monoclinic Cs2Cd3SnSe6 [#15], temperature: 300 by r2SCAN+rVV10 => lattice contribution to the thermal conductivity at 300 K, maximized over direction (Boltzmann equation, r2SCAN functional) 0.35 W m⁻¹ K⁻¹, isotropic average of the lattice thermal conductivity tensor at 300 K without isotopic disorder (phonon Boltzmann equation, r2SCAN meta-GGA) 0.31 W m⁻¹ K⁻¹, four-phonon contribution to the total scattering rate of heat-carrying phonons at 300 K (BTE, r2SCAN) 31.3 %, r2SCAN BTE mean free path Λ50 at 50% thermal conductivity accumulation at 300 K 3.0 nm, r2SCAN phonon thermal conductivity in the a direction at 300 K from Boltzmann transport theory 0.35 W m⁻¹ K⁻¹, phonon thermal conductivity along b at 300 K from r²SCAN Boltzmann transport calculations 0.34 W m⁻¹ K⁻¹
chalcopyrite beryllium silicon nitride [#122], temperature: 300 by DFT (r2SCAN) => lattice contribution to the thermal conductivity at 300 K, maximized over direction (Boltzmann equation, r2SCAN functional) 205.03 W m⁻¹ K⁻¹, isotropic average of the lattice thermal conductivity tensor at 300 K without isotopic disorder (phonon Boltzmann equation, r2SCAN meta-GGA) 187.46 W m⁻¹ K⁻¹, four-phonon contribution to the total scattering rate of heat-carrying phonons at 300 K (BTE, r2SCAN) 2.1 %, r2SCAN BTE mean free path Λ50 at 50% thermal conductivity accumulation at 300 K 178.8 nm, r2SCAN phonon thermal conductivity in the a direction at 300 K from Boltzmann transport theory 166.56 W m⁻¹ K⁻¹, phonon thermal conductivity along b at 300 K from r²SCAN Boltzmann transport calculations 166.56 W m⁻¹ K⁻¹
monoclinic Te8S [#5], temperature: 300 by r2SCAN+rVV10 => lattice contribution to the thermal conductivity at 300 K, maximized over direction (Boltzmann equation, r2SCAN functional) 1.65 W m⁻¹ K⁻¹, isotropic average of the lattice thermal conductivity tensor at 300 K without isotopic disorder (phonon Boltzmann equation, r2SCAN meta-GGA) 1.11 W m⁻¹ K⁻¹, four-phonon contribution to the total scattering rate of heat-carrying phonons at 300 K (BTE, r2SCAN) 6.8 %, r2SCAN BTE mean free path Λ50 at 50% thermal conductivity accumulation at 300 K 24.1 nm, r2SCAN phonon thermal conductivity in the a direction at 300 K from Boltzmann transport theory 1.35 W m⁻¹ K⁻¹, phonon thermal conductivity along b at 300 K from r²SCAN Boltzmann transport calculations 0.79 W m⁻¹ K⁻¹
scheelite lutetium vanadate by DFT (r2SCAN) => lattice contribution to the thermal conductivity at 300 K, maximized over direction (Boltzmann equation, r2SCAN functional) 6.73 W m⁻¹ K⁻¹
monoclinic sodium aurate (NaAuO2) [#12], temperature: 300 by DFT (r2SCAN) => lattice contribution to the thermal conductivity at 300 K, maximized over direction (Boltzmann equation, r2SCAN functional) 44.07 W m⁻¹ K⁻¹, isotropic average of the lattice thermal conductivity tensor at 300 K without isotopic disorder (phonon Boltzmann equation, r2SCAN meta-GGA) 17.90 W m⁻¹ K⁻¹, four-phonon contribution to the total scattering rate of heat-carrying phonons at 300 K (BTE, r2SCAN) 11.8 %, r2SCAN BTE mean free path Λ50 at 50% thermal conductivity accumulation at 300 K 42.4 nm, r2SCAN phonon thermal conductivity in the a direction at 300 K from Boltzmann transport theory 3.74 W m⁻¹ K⁻¹, phonon thermal conductivity along b at 300 K from r²SCAN Boltzmann transport calculations 44.07 W m⁻¹ K⁻¹
monoclinic Cs4ZnBeSn2Te8 [#9], temperature: 300 by r2SCAN+rVV10 => lattice contribution to the thermal conductivity at 300 K, maximized over direction (Boltzmann equation, r2SCAN functional) 0.38 W m⁻¹ K⁻¹, isotropic average of the lattice thermal conductivity tensor at 300 K without isotopic disorder (phonon Boltzmann equation, r2SCAN meta-GGA) 0.31 W m⁻¹ K⁻¹, four-phonon contribution to the total scattering rate of heat-carrying phonons at 300 K (BTE, r2SCAN) 17.8 %, r2SCAN BTE mean free path Λ50 at 50% thermal conductivity accumulation at 300 K 16.5 nm, r2SCAN phonon thermal conductivity in the a direction at 300 K from Boltzmann transport theory 0.38 W m⁻¹ K⁻¹, phonon thermal conductivity along b at 300 K from r²SCAN Boltzmann transport calculations 0.35 W m⁻¹ K⁻¹
tetragonal Be5PdTe6 [#131], temperature: 300 by DFT (r2SCAN) => lattice contribution to the thermal conductivity at 300 K, maximized over direction (Boltzmann equation, r2SCAN functional) 32.01 W m⁻¹ K⁻¹, isotropic average of the lattice thermal conductivity tensor at 300 K without isotopic disorder (phonon Boltzmann equation, r2SCAN meta-GGA) 31.24 W m⁻¹ K⁻¹, four-phonon contribution to the total scattering rate of heat-carrying phonons at 300 K (BTE, r2SCAN) 7.8 %, r2SCAN BTE mean free path Λ50 at 50% thermal conductivity accumulation at 300 K 86.7 nm, r2SCAN phonon thermal conductivity in the a direction at 300 K from Boltzmann transport theory 32.01 W m⁻¹ K⁻¹, phonon thermal conductivity along b at 300 K from r²SCAN Boltzmann transport calculations 32.01 W m⁻¹ K⁻¹
tetragonal Zn4SbAsI2 [#121], temperature: 300 by r2SCAN+rVV10 => lattice contribution to the thermal conductivity at 300 K, maximized over direction (Boltzmann equation, r2SCAN functional) 2.27 W m⁻¹ K⁻¹, isotropic average of the lattice thermal conductivity tensor at 300 K without isotopic disorder (phonon Boltzmann equation, r2SCAN meta-GGA) 1.95 W m⁻¹ K⁻¹, four-phonon contribution to the total scattering rate of heat-carrying phonons at 300 K (BTE, r2SCAN) 20.1 %, r2SCAN BTE mean free path Λ50 at 50% thermal conductivity accumulation at 300 K 19.6 nm, r2SCAN phonon thermal conductivity in the a direction at 300 K from Boltzmann transport theory 2.27 W m⁻¹ K⁻¹, phonon thermal conductivity along b at 300 K from r²SCAN Boltzmann transport calculations 2.27 W m⁻¹ K⁻¹
monoclinic RhSnS [#14], temperature: 300, grain: 50 by r2SCAN+rVV10 => lattice contribution to the thermal conductivity at 300 K, maximized over direction (Boltzmann equation, r2SCAN functional) 16.65 W m⁻¹ K⁻¹, isotropic average of the lattice thermal conductivity tensor at 300 K without isotopic disorder (phonon Boltzmann equation, r2SCAN meta-GGA) 16.09 W m⁻¹ K⁻¹, four-phonon contribution to the total scattering rate of heat-carrying phonons at 300 K (BTE, r2SCAN) 2.5 %, r2SCAN BTE mean free path Λ50 at 50% thermal conductivity accumulation at 300 K 141.3 nm, r2SCAN phonon thermal conductivity in the a direction at 300 K from Boltzmann transport theory 16.22 W m⁻¹ K⁻¹, phonon thermal conductivity along b at 300 K from r²SCAN Boltzmann transport calculations 15.37 W m⁻¹ K⁻¹
hexagonal Mg3BiN [#194], temperature: 300 by r2SCAN+rVV10 => lattice contribution to the thermal conductivity at 300 K, maximized over direction (Boltzmann equation, r2SCAN functional) 4.02 W m⁻¹ K⁻¹, isotropic average of the lattice thermal conductivity tensor at 300 K without isotopic disorder (phonon Boltzmann equation, r2SCAN meta-GGA) 3.93 W m⁻¹ K⁻¹, four-phonon contribution to the total scattering rate of heat-carrying phonons at 300 K (BTE, r2SCAN) 5.2 %, r2SCAN BTE mean free path Λ50 at 50% thermal conductivity accumulation at 300 K 48.3 nm, r2SCAN phonon thermal conductivity in the a direction at 300 K from Boltzmann transport theory 3.78 W m⁻¹ K⁻¹, phonon thermal conductivity along b at 300 K from r²SCAN Boltzmann transport calculations 3.78 W m⁻¹ K⁻¹
monoclinic PbSnS2 [#11], temperature: 300 by r2SCAN+rVV10 => lattice contribution to the thermal conductivity at 300 K, maximized over direction (Boltzmann equation, r2SCAN functional) 2.65 W m⁻¹ K⁻¹, isotropic average of the lattice thermal conductivity tensor at 300 K without isotopic disorder (phonon Boltzmann equation, r2SCAN meta-GGA) 1.77 W m⁻¹ K⁻¹, four-phonon contribution to the total scattering rate of heat-carrying phonons at 300 K (BTE, r2SCAN) 9.0 %, r2SCAN BTE mean free path Λ50 at 50% thermal conductivity accumulation at 300 K 11.4 nm, r2SCAN phonon thermal conductivity in the a direction at 300 K from Boltzmann transport theory 0.88 W m⁻¹ K⁻¹, phonon thermal conductivity along b at 300 K from r²SCAN Boltzmann transport calculations 2.65 W m⁻¹ K⁻¹ [observed: PbSnS2 (alloy, Pnma): thermal conductivity 1.16 W/(m K) (in the basal plane, 295 K)]
β-mercury(II) chromate by DFT (r2SCAN) => lattice contribution to the thermal conductivity at 300 K, maximized over direction (Boltzmann equation, r2SCAN functional) 2.05 W m⁻¹ K⁻¹